Computed values

Crystal, Symmetry, Case, Theory, Remark, Result, lab value
Na2BiIO6, #225, -, LDA, doubtful, hole mass (harmonic mean over directions) 0.584 m_e, -
CaInAlSe4, #82, (100)-plane biaxial strain: -2%, HSE06, -, "theoretical smallest direct gap 3.366 eV; hole mass (harmonic mean over directions) 1.088 m_e; energy relative to the unstrained cell 2.957 meV/atom; mean in-plane stress, positive in tension -0.787 GPa", -
GeSi8C9, #156, -, HSE06+D3, -, net magnetic moment 0.00 μB per atom, -
CoAs2O4, P42/m, -, r2SCAN+U, -, electron mass (in the ab plane) 2.5 m_e; electron mass (along c) 1.1 m_e, -
C5H7Cl2NO2, P21/c, -, r2SCAN+rVV10, -, formation energy -0.47 eV per atom, -
V4CAs2N, #164, -, r²SCAN, -, field gradient Vzz (C) 0.29 ×10²¹ V/m²; field gradient's asymmetry (C) 0.00; field gradient Vzz (As) -11.3 ×10²¹ V/m²; field gradient's asymmetry (As) 0.00; quadrupole coupling size (As) 85.3 MHz; highest NQR line (As) 42.7 MHz, -
Ni9O10, #2, -, HSE06, -, theoretical band gap 1.84 eV, -
BiCrO3, Pnma, at 300 K, r2SCAN+U, -, lattice thermal conductivity (a) 1.9 W/(m K); lattice thermal conductivity (b) 1.8 W/(m K); lattice thermal conductivity (c) 1.7 W/(m K), -
Ta2Nb2Mo3Pt, #47, -, SCAN+rVV10, -, density of states within about 0.4 eV of the Fermi level 0.599 states/eV per atom; energy of mixing from Nb4Mo3Pt and Ta4Mo3Pt in the Pmmm structure -0.465 meV/atom, -
HfZr2, #63, -, r²SCAN, -, states at the Fermi level per eV per atom of its element (Hf 5d) 0.63; states at the Fermi level per eV per atom of its element (Zr 4d) 0.67, -
glassy Ga9Ge7Te84 (at.%), -, -, r2SCAN+rVV10, a learned potential made the glass; this method failed its lab check; its conductivities tend to be low, Allen-Feldman thermal conductivity (600 K) 0.132 W/(m K), -
Y4Ru2Au, #166, -, r²SCAN, -, shear modulus 31.1 GPa; Young's modulus 83.6 GPa; Poisson ratio 0.35; density 7.79 g/cm³; hydrostatic bulk modulus 90.1 GPa; universal anisotropy index 1.1, -
Gd6CoTe2, #189, [0001] axis strained uniaxially by -2%, PBEsol, -, mean transverse strain 0.533 %, -
Tl3Sc3US8, R-3m, -, r2SCAN+rVV10, -, hole mass (in the ab plane) 8.2 m_e; hole mass (along c) 11 m_e, -
γ-AgI, -, -, r²SCAN, -, powder d 4.79 pm/V; largest d with pump and harmonic polarised alike 6.54 pm/V; refractive index 2.171; Miller ratio 0.094 pm/V, "refractive index 2.22 (sphalerite, at 589 nm)"
BaCr(AsO4)2, #12, -, r2SCAN+U, -, largest spin moment within a sphere 1.73 μB, -
AuCu3-type LuPd3, -, -, HSE06, -, lattice constant a 4.066 Å, a = 4.036 Å (diffraction)
CuScS2, #156, (11-20) facet, r²SCAN, -, surface energy 0.73 J/m², -
Rh2WO6, P42/mnm, -, HSE06+SOC, -, undoped Seebeck coefficient (900 K) -425 μV/K, -
ordered Mg0.5Hg0.5S, #8, absolute temperature 300 K, r²SCAN, -, median speed (heat carriers along the worst direction) 0.91 km/s; median lifetime (heat carriers along the worst direction) 9.3 ps, -
Rb3Ir2H9, #194, -, r²SCAN, -, mean electron effective mass 1.30 electron masses, -
CaNi5Ga2, #71, -, r²SCAN, -, unscreened plasma energy of free electrons 4.00 eV; least unscreened plasma energy over polarisations 2.88 eV; lowest plasmon 13.62 eV; plasmonic quality −ε1/ε2 at 633 nm 0.43; sunlight absorbed by an opaque piece 36 %; daylight through a 10 nm film 25 %, -
glassy O66.67Te33.33, -, "lithium interstitial, mean of the individual site values", r²SCAN, the same calculation in HSE06 failed its lab check; a learned potential made the glass, transition level above valence band (+1/0) 2.34 eV, -
CaAl2As2O7, #155, -, r²SCAN, -, quadrupole coupling size (Al) 5.16 MHz; highest NQR line (Al) 1.55 MHz; field gradient Vzz (As) -26.2 ×10²¹ V/m²; field gradient's asymmetry (As) 0.00; quadrupole coupling size (As) 197 MHz; highest NQR line (As) 98.6 MHz, -
tetragonal SrCrO3, #123, -, r2SCAN+U, -, formation energy -2.63 eV per atom, -
PbCuScSe2S, #63, -, r²SCAN, -, electron density of states mass 3.4 m_e; effective density of conduction states at 300 K 1.6e+20 per cm³; distance to the next conduction band 0.00 eV; hole mass 0.99 m_e; hole density of states mass 1.9 m_e; effective density of valence states at 300 K 6.8e+19 per cm³, -
Bi2S3 (100) [Pnma]/PbTi3O7 (100) [P21/m], -, -, r2SCAN+rVV10, -, work of separation 0.83 J/m²; shortest distance across 2.22 Å; interface dipole 1.12 eV, -
wurtzite-stannite Cu2MgSiSe4, -, -, r²SCAN, -, largest shear thickness coupling k2 0.7 %; largest clamped film e31f 0.20 C/m²; largest harvesting figure 0.5 GPa, -
YMoN2, #62, -, r²SCAN, -, wavelength (dip in reflectance) 580 nm; reflectance (dip in reflectance) 36 %, -
CsAs4O6Br, #191, -, r2SCAN+rVV10, -, energy above hull 0.0 meV/atom; cohesive energy 4.09 eV/atom; density 4.44 g/cm³, -
Hf2NbCo2, #71, -, r²SCAN, -, interband ε2 (0.5 eV) 69; interband ε2 (0.75 eV) 52; interband ε2 (1 eV) 48; interband ε2 (1.25 eV) 42; interband ε2 (1.5 eV) 36; interband ε2 (2 eV) 28, -
PbPdPaSe3, #11, -, r2SCAN+rVV10, -, mean electron effective mass 1.40 electron masses, -